First-principles data

Calculations on Cl2Hf (No. 225) with LDA yield a mean atomic volume of 18.7 Å3/atom.

With r2SCAN, we obtain for CaHLaSn (No. 129) a mean atomic volume of 24.7 Å3/atom.

Calculations on LiPRb (No. 139) with r2SCAN+rVV10 yield a mean atomic volume of 25.1 Å3/atom.

With PBE, we obtain for P2S6Sn (No. 146) a mean atomic volume of 27.3 Å3/atom.

With r2SCAN+rVV10, we obtain for Cl5In4K (No. 82) a mean atomic volume of 28.9 Å3/atom.

Calculations on As2LiSn2 (No. 166) with r2SCAN yield a mean atomic volume of 23.9 Å3/atom.

With PBEsol, we obtain for AgCdY (No. 189) a mean atomic volume of 22.2 Å3/atom.

With r2SCAN+rVV10, we obtain for AgTi3S6 (R-3) a mean atomic volume of 19.1 Å3/atom.

With r2SCAN, we obtain for B6CrGdRe (No. 44) a mean atomic volume of 9.6 Å3/atom.

Calculations on Mg2Sn (No. 189) with PBE yield a mean atomic volume of 23.9 Å3/atom. In the lab, Mg2Sn (Fm-3m) shows a volume of 25.73 Å³/atom (diffraction).

With r2SCAN+rVV10, we obtain for BaTe4Th (No. 63) a mean atomic volume of 37.0 Å3/atom.

Calculations on hexagonal La2O3 (under 8 GPa pressure) with PBEsol yield a mean atomic volume of 15.1 Å3/atom. As measured, La2O3 (Ia-3) at ambient pressure has a volume of 18.62 Å³/atom (diffraction).

Calculations on LaPd2Pb (P4/mmm) with PET-OMAD-S (machine-learned potential) yield a mean atomic volume of 21.7 Å3/atom.

With r2SCAN+rVV10, we obtain for HgP2 (No. 33) a mean atomic volume of 22.7 Å3/atom.

With PET-MAD-S 1.6 (machine-learned potential), we obtain for Ga3Pt2 (No. 164) (biaxial ε_∥ = -0.75%, (0001) plane) a mean atomic volume of 16.3 Å3/atom. As measured, unstrained Ga3Pt2 (P-3m1) has a volume of 15.95 Å³/atom (diffraction).

Calculations on BrF3K4 (No. 221) with PET-OMAD-S (machine-learned potential) yield a mean atomic volume of 24.5 Å3/atom.